Formula; Space group; Case; measured; Method; Remark; Result
orthorhombic CsErZnSe3; Cmcm, #63; Er-on-Cs antisite defect (Er_Cs); -; r²SCAN+rVV10 with HSE06 band edges; 4f levels left out; "(0/2+) charge transition level above the VBM 2.07 eV; (0/2+) charge transition level below the CBM 0.98 eV; (-/0) charge transition level above the VBM 2.38 eV; (-/0) charge transition level below the CBM 0.67 eV; (2-/-) charge transition level above the VBM 2.70 eV; (2-/-) charge transition level below the CBM 0.35 eV"
trigonal SrPtSbO6; P312, #149; -; -; DFT (r2SCAN); -; density 6.42 g/cm³
PdCo6; C2/m; -; -; PET-OMat-S (machine-learned potential); -; lowest zone-center optical phonon frequency (negative if imaginary) 108.5 1/cm
triclinic Ac3NCl6; P-1, #2; -; -; r²SCAN+rVV10; -; "shortest Ac–N bond length 2.42 Å; shortest Ac–Cl bond length 2.90 Å"
rock-salt TaC; Fm-3m; C migration by the vacancy mechanism, path: the easiest; -; r²SCAN on a learned potential's paths; -; migration energy barrier 3.73 eV
Li5PS; P4/mmm; +1.6% uniaxial strain along [001], other dimensions held; -; DSH; -; computed VBM–CBM gap 2.51 eV
Ca2Ni2Ge; Fdd2; -; -; DFT (r2SCAN); -; "shortest Ni–Ge bond length 2.35 Å; shortest Ca–Ni bond length 2.87 Å"
orthorhombic strontium dialuminate; Pmn2_1, #31; (100)-oriented surface, terminated by half a layer of SrO, with Al beneath; -; DFT (r2SCAN); -; "height of occupied surface states above the valence-band maximum (VBM) 1.50 eV; bulk CBM minus lowest unoccupied surface-state energy 0.29 eV; isotropic surface stress f (tensile positive) -1.0 N/m"
CuC2NH2Br; P-1; holes; -; r²SCAN + spin-orbit coupling; The undoped crystal's own electrons and holes change the coefficient by 10 μV/K or more up to 10¹⁹ per cm³ at 900 K, and the second set's often at heavier doping and lower temperature too. Those values hang on the gap, and on giving electrons and holes the same relaxation time. r2SCAN usually makes a gap too narrow. HSE06 gives these bands a gap of 2.04 eV; "thermoelectric power at 600 K and a carrier density of 1e+18 cm⁻³ 782 uV/K; thermoelectric power at 600 K and a carrier density of 1e+19 cm⁻³ 591 uV/K; thermoelectric power at 600 K and a carrier density of 1e+20 cm⁻³ 392 uV/K; thermoelectric power at 600 K and a carrier density of 1e+21 cm⁻³ 193 uV/K"
hexagonal Sr3(BO3)P; P6_3/mmc, #194; S-on-P substitution (S_P), growth conditions giving the lowest defect formation energy; -; r²SCAN with HSE06 band edges; further charges may be stable; formation energy ΔE_f with the Fermi level at the center of the bandgap 0.31 eV
tetragonal Mg22SnTe24; P-42m, #111; -; -; r²SCAN+rVV10; -; "density 3.90 g/cm³; E_compound − E_competing phases 10 meV per atom; atomisation energy per atom 3.17 eV atom⁻¹"
monoclinic dinitrogen tetroxide; P2_1/c, #14; -; -; r²SCAN+rVV10; -; "elastic tensor component C11 29.3 GPa; elastic tensor component C12 3.7 GPa; elastic tensor component C13 6.9 GPa; elastic tensor component C22 20.4 GPa; elastic tensor component C23 13.1 GPa; elastic tensor component C33 22.9 GPa"
antiperovskite Mg3BiN; -; Co-on-Mg substitution (Co_Mg), growth conditions giving the lowest defect formation energy; -; r²SCAN with HSE06 band edges; -; "defect formation energy at the valence band maximum (q = +2) 1.93 eV; defect formation energy at the valence band maximum (q = +1) 1.54 eV; defect formation energy at the valence band maximum (q = 0) 1.57 eV; defect formation energy at the valence band maximum (q = -1) 2.42 eV"
TaMoW2; P2/m; -; -; DFT (r2SCAN); -; average volume per atom 16.2 Å^3/atom
tetragonal Sr2Ag3ZnGa4; P-4m2, #115; -; -; DFT (r2SCAN); -; "ω_p 5.36 eV; rms band velocity at the Fermi level 7.39 ×10⁵ m/s; ρλ 13.1 ×10⁻¹⁶ Ω m²; smallest principal plasma frequency 3.86 eV; largest principal value of ω_p 5.97 eV; ρλ along the most favorable axis 10.5 ×10⁻¹⁶ Ω m²"
Mg2ZnO3; Cmc21; Li on Zn's site; -; r²SCAN with HSE06 band edges; further charges may be stable; emission FWHM at 300 K for electron capture in charge state 0 0.63 eV
AlTaO4; Pbcn; O vacancy, site 8d at 0.23 0.19 0.08; -; DD-RSH-CAM; further charges may be stable; "(+/2+) charge transition level above the VBM 4.67 eV; (+/2+) charge transition level below the CBM 1.50 eV; (0/+) charge transition level above the VBM 5.01 eV; (0/+) charge transition level below the CBM 1.16 eV"
Rh0.133Pb0.867Se; Fm-3m, #225; randomly mixed alloy; -; r²SCAN+rVV10; The cell didn't keep the structure that is given, since its atoms moved up to 1.2 Å from their sites, so its values are those of a distorted form; mean absolute spin magnetic moment within Rh atomic spheres 0.32 Bohr magnetons
monoclinic Ag4In2Al; Cm, #8; -; -; DFT (r2SCAN); -; "G 14.9 GPa; E 42.2 GPa; negative ratio of transverse to axial strain 0.41; density 8.65 g/cm³; modulus of hydrostatic compression 79.5 GPa; elastic anisotropy index Aᵁ 4.1"
rhombohedral SrMgBiI; R-3m, #166; -; -; rVV10; -; "single-crystal elastic constant C13 13.58 GPa; single-crystal elastic constant C33 28.90 GPa; single-crystal elastic constant C44 11.49 GPa; Poisson's ratio (Hill) 0.268"
Ag2Nb4O7(SeO3)4; P-1; -; -; DFT (r2SCAN); -; "elastic tensor component C45 7.1 GPa; elastic tensor component C46 -2.4 GPa; elastic tensor component C56 -1.8 GPa"
bismuth platinate pyrochlore; -; -; -; r²SCANh; -; total magnetic moment per atom 0.00 μB per atom
CaYS2; P4/mmm; -; -; DFT (r2SCAN); -; "average Bader volume per Ca atom 12.8 Å3; average Bader volume per Y atom 15.7 Å3; average Bader volume per S atom 29.3 Å3"
rutile-type zirconium dioxide; P4_2/mnm, #136; -; ZrO2 (P21/c): volume 11.74 Å³/atom (diffraction); hybrid DFT (HSE06); -; average volume per atom 12.8 Å^3/atom